DFT results

rVV10 gives F$_{6}$FeNb (Fm-3m, no. 225) a min. optical phonon freq. at Γ (imag. as negative) of -26.50 cm⁻¹.
r²SCAN with HSE06 band edges predicts that Cr on Zn's site in La3ZnAlS7 (P63) (in the growth that favours it most) (remark: further charges may be stable) has an E$_{form}$ at the VBM (q = +2) of -1.57 eV, an E$_{form}$ at the VBM (q = +1) of -1.58 eV, an E$_{form}$ at the VBM (q = 0) of 0.59 eV, an E$_{form}$ at the VBM (q = -1) of 2.73 eV and an E$_{form}$ at the VBM (q = -2) of 5.77 eV.
r²SCAN+rVV10 predicts that LuPSe$_{4}$ (P-1, no. 2) has a conduction-band mass along the layers of 0.53 mₑ, an electron effective mass for density of states calculations of 1.2 mₑ, an effective density of states in the conduction band at room temperature of 3.3e+19 per cm³, an energy separation to the next conduction band of 0.66 eV, an effective hole mass of 1.4 mₑ and an intralayer hole effective mass of 1.3 mₑ.
r²SCAN with HSE06 band edges predicts that $\mathrm{V_{In}}$ in zinc blende InN (in equilibrium with the phases into which the crystal would decompose) (remark: further charges may be stable) has a formation energy (E$_{F}$ = E$_{g}$/2) of 3.96 eV.
r²SCAN+U gives CrO$_{6}$SmTe (P-31c, no. 163) (at 300 K) a median mean free path of heat carriers of 32 nm, a median group speed of heat-conducting phonon modes of 2.7 km/s and a median phonon scattering time for heat-carrying modes of 11 ps.
PBEsol gives Pd$_{2}$Ta$_{5}$ (I4/mmm, no. 139) (+1.6% biaxial strain in the (001) plane) a density of states within about 0.2 eV of the Fermi energy of 0.860 states/eV per atom, an energy relative to the unstrained structure of 7.797 meV atom⁻¹ and an avg. in-plane stress (+ = tension) of 4.200 GPa.
r²SCAN + spin-orbit coupling predicts that Ba$_{2}$Mg$_{2}$P$_{3}$ (C2/m, no. 12) (remark: The undoped crystal's own electrons and holes change the coefficient by 10 μV/K or more up to 10¹⁸ per cm³ at 600 K and up to 10¹⁹ at 900 K, and the second set's often at heavier doping and lower temperature too. Those values, of which some even have their sign reversed, hang on the gap, and on giving electrons and holes the same relaxation time. r2SCAN usually makes a gap too narrow. HSE06 gives these bands a gap of 0.94 eV) has an intrinsic thermopower along the most conductive direction at room temperature of -217 μV/K, an intrinsic thermopower along the most conductive direction at 600 K of -162 μV/K, an intrinsic thermopower along the most conductive direction at 900 K of -135 μV/K and a thermoelectric power of the undoped crystal along its second-best conducting axis at 900 K of -48 μV/K.
PBEsol predicts that Cu$_{3}$Ir$_{4}$Si$_{2}$ (P-3m1, no. 164) has a min. optical phonon freq. at Γ (imag. as negative) of 92.28 cm⁻¹.
r2SCAN predicts that Ag$_{6}$Ba$_{2}$La (P6/mmm, no. 191) has a free-carrier plasma frequency of 3.74 eV, an rms band velocity at the Fermi level of 4.81 ×10⁵ m/s, a ρλ of 18.7 ×10⁻¹⁶ Ω m², a lowest Drude plasma frequency of 2.71 eV, a maximum plasma frequency of 4.16 eV and a ρ × λ (best axis) of 16.1 ×10⁻¹⁶ Ω m².
When unstrained C14H12Cl6Si2 (P-1) is measured, the volume is 13.78 Å³/atom (293 K, diffraction). HSE06+D3 gives C14H12Cl6Si2 (P-1) (+1% biaxial strain in the (001) plane) an average volume per atom of 13.8 Å³/atom.
r2SCAN gives B and Ta on each other's sites in Ta5B6 (Cmmm) (charge: 0) (remark: ends as another defect, in which an exchanged atom lies far from the site that it was given) a swap energy ΔE$_{swap}$ for two nearby atoms of 8.88 eV.
r²SCAN+rVV10 gives the Ru(0001)/TeO$_{2}$(100) interface (remark: this method failed its lab check) an interfacial cleavage energy of 1.17 J m⁻², an effective work of adhesion min(W$_{sep}$, 2γ_metal) of 1.17 J m⁻² and a contact angle (CA) of 130 degrees.